Simulation summary

According to r2SCAN, MgHgS2 in Pmc21 has a calculated minimum vertical band gap in the presence of SOC of 1.62 eV.

According to r2SCAN, Ni4Sc7Y3 in C2/m, monoclinic has a number of electrons in occupied 4d states per Y atom of 2.2, a normalized first moment of the occupied Y 4d projected density of states about EF of -1.51 eV, a number of electrons in occupied 3d states per Sc atom of 1.9, a normalized first moment of the occupied Sc 3d projected density of states about EF of -1.32 eV, a number of electrons in occupied 3d states per Ni atom of 8.9 and a normalized first moment of the occupied Ni 3d projected density of states about EF of -2.09 eV.

At the r2SCAN level, Ti5NbC6 in P-3m1, trigonal (uniaxial strain ε = -1.5% along [0001]) shows a mean strain normal to the load axis of 0.316 %.

At the r2SCAN+rVV10 level, Bi2Ga2Y5 in Cmce, orthorhombic shows a total DOS at the Fermi energy calculated with SOC of 0.27 per eV per atom.

At the LDA level, RuNi8 in I4/mmm shows an electronic DOS in a window of about ±0.4 eV centered on the Fermi energy of 1.580 states/eV per atom, a spin polarisation in the vicinity of the Fermi level of -27.43 % and a maximum local spin moment of 0.878 μB.

At the rVV10 level, Au4H4SeS3 in Cm, monoclinic (under biaxial strain of -1.6% in the (100) plane) shows a calculated direct gap Eg,dir of 1.668 eV.

According to r2SCAN+U, CrSr2SbO6 in I4/m, tetragonal has a largest magnetic moment from the spin density integrated over an atomic sphere of 2.43 μB. In the lab, CrSr2SbO6 (P-1) shows an ordered moment of 2.368 μB (for Cr, 2 K, neutron powder diffraction).

According to r2SCAN, a neutral gold-on-zinc antisite defect in ZnAu3Sc2Mg2 in P-4m2, tetragonal (32 atoms/cell) has an average outward displacement of the defect's nearest neighbors of -0.010 Å and a largest displacement of a host atom of 0.064 Å.

At the r2SCAN+rVV10 level, calcium stannate (010) (Pnma) grown on silicon(110) (Fd-3m) shows a separation work of 2.38 J/m2, a shortest distance across the interface of 1.65 Å and a dipole-induced potential shift at the interface of -0.884 eV.

At the r2SCAN level, the (30-31) facet of Zr7Hf in P-6m2, hexagonal shows a surface energy γ of 1.81 J/m2.

According to r2SCAN+rVV10, TlTeI3 in P1 has a net magnetic moment μ of 0.00 μ_B/atom.

According to HSE06, Ba2PaO4 in Pbam has a calculated band gap of 0.34 eV.

At the r2SCAN level, ZnAu2Sr4 in R-3m, rhombohedral shows a free-carrier plasma energy without interband screening of 3.21 eV, a smallest principal value of unscreened ħω_p of 3.16 eV, a plasmonic figure of merit −ε′/ε″ at 633 nm of 0.33, an αs (opaque sample) of 46 % and a visible transmittance T_vis at a film thickness of 10 nm of 52 %.

According to r2SCAN+rVV10, CdBiO2F in P21/m, monoclinic has a V/N of 15.8 Å³/atom.

According to r2SCAN, AlZn in P4/nmm, tetragonal has an E_form of 0.02 eV atom⁻¹.

According to r2SCAN, Ir2NiBa in R-3m, rhombohedral has a reflectivity at 450 nm of 55 %, a reflectivity at 550 nm of 56 %, a reflectivity at 633 nm of 57 % and a reflectivity at 650 nm of 59 %.

According to HSE06, NdKSe2 in R-3m, rhombohedral (remark: not the ground state) has a calculated band gap of 2.60 eV.

According to r2SCAN, the (110) facet of Al2InCa5 in I4/mcm, tetragonal (outermost layer a half layer of Ca, subsurface Ca2In2) has a WF of 3.04 eV.

According to r2SCAN shifted to the HSE06 gap, NaNp2F7 in C2/m has a refractive index in the long-wavelength limit of 1.57, an ε∞ of 2.46, a real part of the complex refractive index at 589 nm of 1.59, an optical anisotropy Δn in the long-wavelength limit of 0.044, a birefringence Δn at 589 nm of 0.053 and a Vd of 34.

According to r2SCAN, SnCa2O2S2 in C2/m, monoclinic (T/K = 600) has a lattice thermal conductivity along the a axis within a single 100 nm grain of 1.6 W/mK, a b-axis κph within one 100 nm crystallite of 2.2 W/mK and a single-grain lattice thermal conductivity κl (c axis, 100 nm grain) of 1.4 W/mK.

At the r2SCAN+rVV10 level, SnRbCsTeS2 in C2/m, monoclinic (T/K = 300) shows a median mean free path (MFP) of heat-conducting phonons of 6.4 nm, a median heat-carrier speed of 1.6 km/s and a median heat-carrier lifetime of 3.8 ps.

At the r2SCAN+rVV10 with HSE06 band edges level, BaNb4O6(001) (P4/mmm) on top of calcium oxide (100) (Fm-3m) (remark: this method failed a lab check: a barrier's change between two metals on one substrate) shows a barrier height ΦBn of 2.37 eV and a barrier height ΦBp of 2.95 eV.

At the r2SCAN with HSE06 band edges level, N on O's site in BaGa4O7 in Pmn21 (site 4b at 0.23 0.85 0.36, in the growth that favours it most) shows an energy of defect formation with the Fermi level at the gap centre of 2.09 eV.

According to HSE06, the (100) facet of CdNaK2F6 in I4/m, tetragonal (12.0 Å thick) (remark: doubtful: it includes the strain energy of another functional's geometry) has a surface energy γ of 0.33 J/m2.